Simulation summary

[DFT-PBEsol] Mg3CdTe4 (space group Pm-3m): bulk modulus = 52 GPa
[r2SCAN+rVV10] In2Se3 (space group I41md): highest phonon frequency = 255 cm-1, highest longitudinal phonon frequency at gamma = 255 cm-1, mean phonon frequency = 132 cm-1, Debye temperature of the mean phonon frequency = 253 K, widest phonon gap = 22 cm-1, zero point energy = 24.6 meV/atom
[r2SCAN+rVV10] Cs2LiLuSb2 (space group Ibam): elastic constant (C11) = 41.4 GPa, elastic constant (C12) = 14.1 GPa, elastic constant (C13) = 4.6 GPa, elastic constant (C22) = 31.4 GPa, elastic constant (C23) = 13.1 GPa, elastic constant (C33) = 48.1 GPa
[DFT-r2SCAN] KPaVO5 (space group C2/c): site moments (Pa) = 0.08 μB, site moments (V) = 0.68 μB
[r2SCAN+rVV10] Pu3IBr7 (space group Cm): site moments (I) = -0.05 μB
[DFT-r2SCAN] CuAl2-type AgIn2: highest mode slope = 7.1 cm-1/GPa, highest mode Gruneisen parameter = 2.58, least Gruneisen parameter of modes from 50 cm-1 = 2.2, bulk modulus = 62 GPa
[DFT-r2SCAN] ZrRhPdAu (space group Pmmm): states at the Fermi level = 0.14 per eV per atom
[DFT-PBEsol] MoCrInC (space group P-6m2) (remark: the magnetic order is undecided): net moment = 0.00 μB/atom
[DFT-HSE06] β-Ga2O3 (space group C2/m), S on O's site next to interstitial Ga (remark: S_O–Ga_i(+5) may not be converged): metastable transition level above valence band (+5/+4) = 1.56 eV, metastable transition level below conduction band (+5/+4) = 2.62 eV
[DFT-r2SCAN] Ti3SnC2 MAX phase (space group P63/mmc): absorption of a small sphere in water (400 to 700 nm) = 12 μm²/μm³, absorption of a small sphere in water (700 to 1350 nm) = 5.4 μm²/μm³
[r2SCAN with HSE06 band edges] NaPrO2 (space group I41/amd), sodium monovacancy (VNa), in the growth that favours it most (remark: further charges may be stable): formation energy with Fermi level at valence band top (charge +1) = 2.12 eV, formation energy with Fermi level at valence band top (charge 0) = 1.99 eV, formation energy with Fermi level at valence band top (charge -1) = 2.69 eV
[r2SCAN+rVV10 shifted to the HSE06 gap] Cs2MgTiS4 (space group Fddd): refractive index at long wavelengths = 1.99, electronic permittivity = 3.98, refractive index at 589 nm = 2.09, birefringence at long wavelengths = 0.103, birefringence at 589 nm = 0.129, Abbe number = 14
[r2SCAN+rVV10] Tl2ThPuSe4 (space group P2/m): states at the Fermi level per eV per atom of its element (Se 4p) = 0.026
[r2SCAN+U] LiPbMnO4 (space group Imma): volume = 12.4 Å³/atom
[DFT-r2SCAN] Y6GaAs2Se3 (space group C2/m): field gradient Vzz (Ga) = 5.80 ×10²¹ V/m², field gradient's asymmetry (Ga) = 0.14, quadrupole coupling size (Ga) = 24.0 MHz, highest NQR line (Ga) = 12.0 MHz, field gradient Vzz (As) = 1.59 ×10²¹ V/m², field gradient's asymmetry (As) = 0.15
[HSE06 + spin-orbit coupling] PtSnTe (space group Pca21): undoped carriers of each sign (300 K) = 4.3e+17 per cm³, undoped carriers of each sign (600 K) = 7.7e+18 per cm³, undoped carriers of each sign (900 K) = 2.9e+19 per cm³
[optB88-vdW] HfPtS4 (space group P-3m1), +2% biaxial strain in the (0001) plane: lowest optical phonon at the zone centre (negative if imaginary) = 37.75 cm⁻¹
[DFT-r2SCAN] LiLaTiO4 (space group P4/nmm), at 600 K: lattice thermal conductivity within one 100 nm grain (a) = 3.5 W/(m K), lattice thermal conductivity within one 100 nm grain (b) = 3.5 W/(m K), lattice thermal conductivity within one 100 nm grain (c) = 2.4 W/(m K)
[DFT-PBEsol] Hf4GeC2S (space group P-6m2): volume = 15.0 Å³/atom
[r2SCAN+U] NiScF6 (space group R-3), at 600 K: cubic forces at classical thermal displacements percent of harmonic = 29, four phonon percent of heat carrying phonons scattering = 21, tunnelling percent of conductivity = 24
[r2SCAN with HSE06 band edges] Li2W2O7 (space group P-1), interstitial hydrogen atom (H_i), in the growth that favours it most: formation energy with Fermi level at valence band top (charge +1) = -2.51 eV, formation energy with Fermi level at valence band top (charge 0) = 1.24 eV, formation energy with Fermi level at valence band top (charge -1) = 5.93 eV
[DFT-r2SCAN] CaHfN2 (space group R-3m): bulk modulus = 181 GPa
[DFT-r2SCAN] CaMgP2O7 (space group P-1): quadrupole coupling size (Mg) = 2.30 MHz, highest NQR line (Mg) = 0.662 MHz
[DFT-r2SCAN] Pb2MoO5 (space group C2/m): volume = 17.5 Å³/atom; vs experiment: volume = 16.98 Å³/atom (diffraction)